formula, space group, system, method, remark, result, experiment
RbCuC2, No. 131, conduction-band electrons, HSE06 + SOC, -, Seebeck coefficient at 600 K (doping 1e+18 per cm³) -530 μV/K; Seebeck coefficient at 600 K (doping 1e+19 per cm³) -338 μV/K; Seebeck coefficient at 600 K (doping 1e+20 per cm³) -189 μV/K; Seebeck coefficient at 600 K (doping 1e+21 per cm³) -83 μV/K, -
LaZnSn2, No. 129, -, r2SCAN meta-GGA, -, states at Fermi level with spin-orbit coupling 0.42 per eV per atom, -
C15H18N2, No. 2, -, r2SCAN+rVV10, -, mean Bader charge (C) 0.11 e; mean Bader charge (H) 0.06 e; mean Bader charge (N) -1.34 e, -
FrLiHgS2, No. 119, strained +0.75% in shear between [110] and [001], DFT (PBEsol), doubtful, mean electronic relative permittivity 5.967; long-wavelength refractive index (mean over directions) 2.443, -
Ho2SBr2, No. 166, -, rev-vdW-DF2, 4f moments left out, net magnetic moment 0.00 μB/atom, -
SrIrAl11, No. 12, -, r2SCAN meta-GGA, -, shear modulus 47.2 GPa; Young's modulus 120 GPa; Poisson ratio 0.27; density 4.26 g/cm³; hydrostatic bulk modulus 85.8 GPa; universal anisotropy index 0.50, -
amorphous hafnium aluminum lanthanum oxynitride (Hf0.76Al0.18La0.06O1.276N0.403), -, -, r2SCAN+rVV10, a learned potential made the glass, harmonic heat capacity (500 K) 0.339 J/(g K); harmonic heat capacity (600 K) 0.351 J/(g K), -
orthorhombic KNbO3, -, (010)-plane biaxial strain: +0.8%, DFT (PBEsol), without LO-TO splitting, highest zone-center phonon frequency 579 cm-1, "unstrained KNbO3 (orthorhombic perovskite, Amm2): highest zone-centre phonon 602 cm⁻¹ (ceramic, 300 K, Raman scattering)"
TaRhAl2, No. 123, -, r2SCAN meta-GGA, -, interband ε2 (0.5 eV) 26; interband ε2 (0.75 eV) 33; interband ε2 (1 eV) 35; interband ε2 (1.25 eV) 32; interband ε2 (1.5 eV) 28; interband ε2 (2 eV) 24, -
TaCoRuIn, No. 216, -, r2SCAN + SOC, -, magnetic anisotropy constant -0.50 MJ/m³; magnetic anisotropy energy -0.19 meV per magnetic atom, -
BaMg2MnTe4, No. 63, -, r2SCAN+rVV10, -, calculated band gap 1.50 eV, -
Ba4PtN, No. 12, -, r2SCAN+rVV10, -, field gradient Vzz (N) -1.44 ×10²¹ V/m²; field gradient's asymmetry (N) 0.23; quadrupole coupling size (N) 0.710 MHz; highest NQR line (N) 0.572 MHz, -
amorphous Sn70In20Zn10 oxide, -, -, r2SCAN+rVV10, a learned potential made the glass, density 6.54 g/cm³, -
Ni2AuCd, No. 123, -1% uniaxial strain parallel to [100], HSEsol+SOC, -, volume 13.7 Å³/atom, -
SrAu4Bi, F-43m, -, r2SCAN meta-GGA, -, mean Bader basin volume (Sr) 17.5 Å³; mean Bader basin volume (Au) 21.8 Å³; mean Bader basin volume (Bi) 27.8 Å³, -
Tl2CaPaTe4, No. 10, -, r2SCAN+rVV10, -, electron density of states mass 3.6 m_e; effective density of conduction states at 300 K 1.7e+20 per cm³; distance to the next conduction band of its spin 0.07 eV; hole mass 0.56 m_e; hole density of states mass 2.8 m_e; effective density of valence states at 300 K 1.2e+20 per cm³, -